Computed values

Calculations on La3Cu4Ga2 in C2/m, monoclinic with r2SCAN yield an energy above the convex hull of 45 meV per atom, a cohesive energy of 4.03 eV/atom, a DOS at the Fermi level of 0.75 per eV per atom, a γ_band of 15.93 mJ/(mol K²) and a D_calc of 7.16 g/cm3.
With r2SCAN, we obtain for Y5FeAu2 in Pbam an energy above the convex hull of 141 meV per atom, a cohesive energy of 4.41 eV/atom, a DOS at the Fermi level of 0.86 per eV per atom, a γ_band of 16.16 mJ/(mol K²), a D_calc of 7.31 g/cm3 and a heat of formation with spin-orbit effects included of -0.418 eV/atom.
In the lab, UGa3 (Pm-3m) shows a Sommerfeld coefficient of 50 mJ/(mol K²) (AuCu3 type, approximate value), a density of 9.686 g/cm³ (Cu3Au type, X-ray density) and a formation enthalpy of -153 kJ/mol (298.15 K, liquid gallium solution calorimetry). With r2SCAN, we obtain for UGa3 in Pm-3m an energy above the convex hull of 0.0 meV per atom, a cohesive energy of 3.89 eV/atom, a DOS at the Fermi level of 0.41 per eV per atom, a γ_band of 3.88 mJ/(mol K²), a D_calc of 9.63 g/cm3 and a heat of formation with spin-orbit effects included of -0.399 eV/atom.
Calculations on Er3Ir3Ga8 in Immm, orthorhombic with r2SCAN (remark: 4f levels left out) yield an energy above the convex hull of 62 meV per atom, a DOS at the Fermi level of 0.42 per eV per atom, a γ_band of 14.0 mJ/(mol K²), a D_calc of 11.01 g/cm3 and a heat of formation with spin-orbit effects included of -0.739 eV/atom.
Calculations on Sr2Ag3Au in Cm with r2SCAN yield an energy above the convex hull of 1 meV per atom, a cohesive energy of 3.03 eV/atom, a DOS at the Fermi level of 0.33 per eV per atom, a γ_band of 4.62 mJ/(mol K²), a D_calc of 7.64 g/cm3 and a heat of formation with spin-orbit effects included of -0.428 eV/atom.
Calculations on Ca3Zn4 in Cmcm with r2SCAN yield an energy above the convex hull of 5 meV per atom, a cohesive energy of 2.01 eV/atom, a DOS at the Fermi level of 0.57 per eV per atom, a γ_band of 9.38 mJ/(mol K²) and a D_calc of 3.85 g/cm3.
With r2SCAN+U, we obtain for Mn15SnO24 in R-3, rhombohedral an energy above the convex hull of 10 meV per atom, a DOS at the Fermi level of 0.10 per eV per atom, a γ_band of 9.2 mJ/(mol K²), a D_calc of 5.09 g/cm3 and a heat of formation with spin-orbit effects included of -2.011 eV/atom.
With r2SCAN, we obtain for ScMo2Al in F-43m, cubic an energy above the convex hull of 70 meV per atom, a cohesive energy of 4.92 eV/atom, a DOS at the Fermi level of 0.04 per eV per atom, a γ_band of 0.40 mJ/(mol K²) and a D_calc of 6.64 g/cm3.
With r2SCAN, we obtain for ScNi5In7 in Imm2, orthorhombic an energy above the convex hull of 113 meV per atom, a cohesive energy of 3.58 eV/atom, a DOS at the Fermi level of 0.58 per eV per atom, a γ_band of 17.8 mJ/(mol K²) and a D_calc of 8.52 g/cm3.
Calculations on CaPt5Sb2 in Immm, orthorhombic with r2SCAN yield an energy above the convex hull of 137 meV per atom, a cohesive energy of 4.94 eV/atom, a DOS at the Fermi level of 0.74 per eV per atom, a γ_band of 14.08 mJ/(mol K²), a D_calc of 13.34 g/cm3 and a heat of formation with spin-orbit effects included of -0.456 eV/atom.
Calculations on CaPdSb2 in Cmcm with r2SCAN+rVV10 yield an energy above the convex hull of 98 meV per atom, a cohesive energy of 3.75 eV/atom, a DOS at the Fermi level of 0.35 per eV per atom, a γ_band of 3.28 mJ/(mol K²), a D_calc of 6.45 g/cm3 and a heat of formation with spin-orbit effects included of -0.684 eV/atom.
With r2SCAN, we obtain for MnRh6Pt in P4/mmm an energy above the convex hull of 76 meV per atom, a cohesive energy of 5.31 eV/atom, a DOS at the Fermi level of 1.26 per eV per atom, a γ_band of 23.84 mJ/(mol K²), a D_calc of 12.93 g/cm3 and a heat of formation with spin-orbit effects included of -0.118 eV/atom.
With r2SCAN, we obtain for Sc4C2Sb in Cmcm an energy above the convex hull of 31 meV per atom, a cohesive energy of 5.63 eV/atom, a DOS at the Fermi level of 0.32 per eV per atom, a γ_band of 5.25 mJ/(mol K²), a D_calc of 4.48 g/cm3 and a heat of formation with spin-orbit effects included of -0.786 eV/atom.
With r2SCAN, we obtain for Ni2Cu3Zn3 in Pmmm, orthorhombic an energy above the convex hull of 23 meV per atom, a cohesive energy of 3.32 eV/atom, a DOS at the Fermi level of 0.40 per eV per atom, a γ_band of 7.52 mJ/(mol K²) and a D_calc of 8.91 g/cm3.
When Sc4Mn4Si7 (I4/mmm) is measured, the density is 4.44 g/cm³ (Zr4Co4Ge7 type, X-ray density, X-ray diffraction). Calculations on Sc4Mn4Si7 in I4/mmm, tetragonal with r2SCAN yield an energy above the convex hull of 16 meV per atom, a cohesive energy of 4.73 eV/atom, a DOS at the Fermi level of 0.36 per eV per atom, a γ_band of 12.8 mJ/(mol K²) and a D_calc of 4.41 g/cm3.
Calculations on Ru2AlSn in P4/mmm, tetragonal with r2SCAN yield an energy above the convex hull of 21 meV per atom, a cohesive energy of 5.26 eV/atom, a DOS at the Fermi level of 0.32 per eV per atom, a γ_band of 3.04 mJ/(mol K²), a D_calc of 9.74 g/cm3 and a heat of formation with spin-orbit effects included of -0.394 eV/atom.
With r2SCAN+U, we obtain for YMn2O6 in P-31m an energy above the convex hull of 76 meV per atom, a DOS at the Fermi level of 0.69 per eV per atom, a γ_band of 14.58 mJ/(mol K²) and a D_calc of 4.82 g/cm3.
With r2SCAN, we obtain for Ca4Cu2Ag5 in P2/m an energy above the convex hull of 58 meV per atom, a cohesive energy of 2.97 eV/atom, a DOS at the Fermi level of 0.34 per eV per atom, a γ_band of 8.7 mJ/(mol K²) and a D_calc of 5.52 g/cm3.
With r2SCAN+rVV10, we obtain for BaAsF in C2/m, monoclinic an energy above the convex hull of 118 meV per atom, a cohesive energy of 4.57 eV/atom, a DOS at the Fermi level of 0.11 per eV per atom, a γ_band of 0.78 mJ/(mol K²) and a D_calc of 5.28 g/cm3.
With r2SCAN, we obtain for MnRh14Zn in Amm2, orthorhombic an energy above the convex hull of 44 meV per atom, a cohesive energy of 5.13 eV/atom, a DOS at the Fermi level of 1.19 per eV per atom, a γ_band of 45.0 mJ/(mol K²) and a D_calc of 11.8 g/cm3.
With r2SCAN+rVV10, we obtain for Tl3Pu2Br8 in C2/m, monoclinic an energy above the convex hull of 100 meV per atom, a cohesive energy of 3.44 eV/atom, a DOS at the Fermi level of 0.39 per eV per atom, a γ_band of 12.0 mJ/(mol K²), a D_calc of 6.16 g/cm3 and a heat of formation with spin-orbit effects included of -1.343 eV/atom.
With r2SCAN, we obtain for Heusler Ni2ZrIn in Fm-3m an energy above the convex hull of 1 meV per atom, a cohesive energy of 4.79 eV/atom, a DOS at the Fermi level of 0.80 per eV per atom, a γ_band of 7.52 mJ/(mol K²) and a D_calc of 8.72 g/cm3.
With r2SCAN, we obtain for Ba3CuSn3 in C2/m, monoclinic an energy above the convex hull of 91 meV per atom, a cohesive energy of 3.46 eV/atom, a DOS at the Fermi level of 0.46 per eV per atom, a γ_band of 7.63 mJ/(mol K²), a D_calc of 5.55 g/cm3 and a heat of formation with spin-orbit effects included of -0.637 eV/atom.
With r2SCAN+rVV10, we obtain for Sc13Os3Br16 in Pnnm, orthorhombic an energy above the convex hull of 34 meV per atom, a cohesive energy of 4.74 eV/atom, a DOS at the Fermi level of 0.32 per eV per atom, a γ_band of 24.3 mJ/(mol K²), a D_calc of 4.57 g/cm3 and a heat of formation with spin-orbit effects included of -1.475 eV/atom.
Calculations on YAl11 in I41/amd, tetragonal with r2SCAN yield an energy above the convex hull of 97 meV per atom, a cohesive energy of 3.69 eV/atom, a DOS at the Fermi level of 0.41 per eV per atom, a γ_band of 11.8 mJ/(mol K²) and a D_calc of 3.02 g/cm3.
Calculations on La4PtSe2S in P2/m with r2SCAN+rVV10 yield an energy above the convex hull of 33 meV per atom, a cohesive energy of 5.97 eV/atom, a DOS at the Fermi level of 0.58 per eV per atom, a γ_band of 10.96 mJ/(mol K²), a D_calc of 7.09 g/cm3 and a heat of formation with spin-orbit effects included of -2.025 eV/atom.
With r2SCAN, we obtain for AgAu2Zn2 in P4/mbm an energy above the convex hull of 30 meV per atom, a cohesive energy of 2.70 eV/atom, a DOS at the Fermi level of 0.26 per eV per atom, a γ_band of 3.00 mJ/(mol K²), a D_calc of 12.66 g/cm3 and a heat of formation with spin-orbit effects included of -0.174 eV/atom.
With r2SCAN, we obtain for FrLiAm2O4 in Cmcm, orthorhombic an energy above the convex hull of 0.0 meV per atom, a DOS at the Fermi level of 0.23 per eV per atom, a γ_band of 4.32 mJ/(mol K²), a D_calc of 9.70 g/cm3 and a heat of formation with spin-orbit effects included of -2.642 eV/atom.
Calculations on BiAmRu2O7 in Imma, orthorhombic with r2SCAN yield an energy above the convex hull of 9 meV per atom, a cohesive energy of 5.06 eV/atom, a DOS at the Fermi level of 0.29 per eV per atom, a γ_band of 7.6 mJ/(mol K²), a D_calc of 9.26 g/cm3 and a heat of formation with spin-orbit effects included of -1.669 eV/atom.
With r2SCAN, we obtain for MgTiNi2Sn2 in R3m, rhombohedral an energy above the convex hull of 64 meV per atom, a cohesive energy of 4.07 eV/atom, a DOS at the Fermi level of 0.68 per eV per atom, a γ_band of 9.66 mJ/(mol K²), a D_calc of 6.58 g/cm3 and a heat of formation with spin-orbit effects included of -0.363 eV/atom.
Calculations on Ti2Pd2Au in Cmcm, orthorhombic with r2SCAN yield an energy above the convex hull of 24 meV per atom, a cohesive energy of 4.78 eV/atom, a DOS at the Fermi level of 0.70 per eV per atom, a γ_band of 8.30 mJ/(mol K²), a D_calc of 10.56 g/cm3 and a heat of formation with spin-orbit effects included of -0.594 eV/atom.
Calculations on TmNiGa in Pnma with r2SCAN yield an energy above the convex hull of 0.0 meV per atom, a DOS at the Fermi level of 0.54 per eV per atom, a γ_band of 3.84 mJ/(mol K²) and a D_calc of 9.66 g/cm3.